Hf4NbSn3 in I4/mcm, tetragonal by r2SCAN meta-GGA → volume 21 Å^3/atom
hilgardite-type Pb2B5O9Br by r2SCAN meta-GGA → mean atoms-in-molecules (AIM) charge on Pb 1.46 e, mean atoms-in-molecules (AIM) charge on B 2.43 e, mean atoms-in-molecules (AIM) charge on O -1.61 e, mean atoms-in-molecules (AIM) charge on Br -0.61 e
RbLi6(BO3)2F in Pnma, orthorhombic by DD-RSH-CAM with spin-orbit coupling → computed Eg^dir − Eg (DD-RSH-CAM) 0.13 eV
Mg2Co6C in Fm-3m, cubic by r2SCAN meta-GGA → unscreened free-electron (Drude) plasma energy 3.36 eV, energy of the lowest plasmon mode 16.09 eV, plasmonic quality factor −ε1/ε2 at 633 nm 0.13, absorptance averaged over the solar spectrum in the opaque limit 40 %, luminous transmittance of a 10 nm thick film 23 %, mean imaginary part of the interband dielectric function from 800 to 2500 nm 44
Ge2Bi2Te5 in Cm, monoclinic, +1.6% isotropic strain within the (100) plane by MACE-MPA-0 (machine-learned potential) → total energy per atom referenced to zero strain 3.425 meV atom⁻¹, avg. in-plane stress (+ = tension) 0.984 GPa
In3LaAs2 in P-3m1, trigonal, same cell size and shape as Li3LaAs2 by r2SCAN meta-GGA → reflectance at 589 nm 70.71 %, refractive index at 589 nm 2.780, optical constant k at λ = 589 nm 4.866, refractive index at 193 nm 0.858, optical constant k at λ = 193 nm 2.328
perovskite SrIrO3 in Pnma by r2SCAN meta-GGA → computed Eg (with SOC) 0.00 eV [expt.: band gap 0 eV (a metal, no gap)]
Sc6Zn4CdSi in Cmmm, orthorhombic by r2SCAN+D3(BJ) → density of states within about 0.4 eV of the Fermi energy 0.638 states/eV per atom, formation energy referenced to the Cmmm phases of Sc6Zn5Si and Sc6Cd5Si 10.24 meV atom⁻¹